Simulation summary

Lu3Sb3TeO12 [P1] was studied in r²SCAN+rVV10 (remark: doubtful: it includes the strain energy of another functional's geometry), where its heat of formation equals -2.41 eV per atom.
Within DFT (r2SCAN), Ti₂VGaC [P4/mmm] is found to have a heat of formation of -0.63 eV per atom.
Within DFT (r2SCAN), Cr₂FeNi [Pmmm] is found to have a heat of formation of 0.13 eV per atom.
Within DFT (r2SCAN), FeRhPd₂Pt₂ [Pmc2₁] is found to have a heat of formation of -0.18 eV per atom.
Tl₄Sc₃PaTe₈ [R-3m] was studied in r²SCAN+rVV10, where its heat of formation equals -0.98 eV per atom.
Within DFT (r2SCAN), Mg₃(AsO₄)₂ [I-4] is found to have a heat of formation of -2.23 eV per atom. When Mg3(AsO4)2 (phase not stated) is measured, the formation enthalpy is -3059.8 kJ/mol (single crystal, 298.15 K).
Ba₂Ru₃O₉ [I23] was studied in DFT (r2SCAN), where its heat of formation equals -1.80 eV per atom.
Y5Sn3 [P63/mcm] was studied in HSE06, corrected for spin-orbit coupling, where its heat of formation equals -0.88 eV per atom. In experiments on it, the formation enthalpy is -582.4 kJ/mol (calorimetry).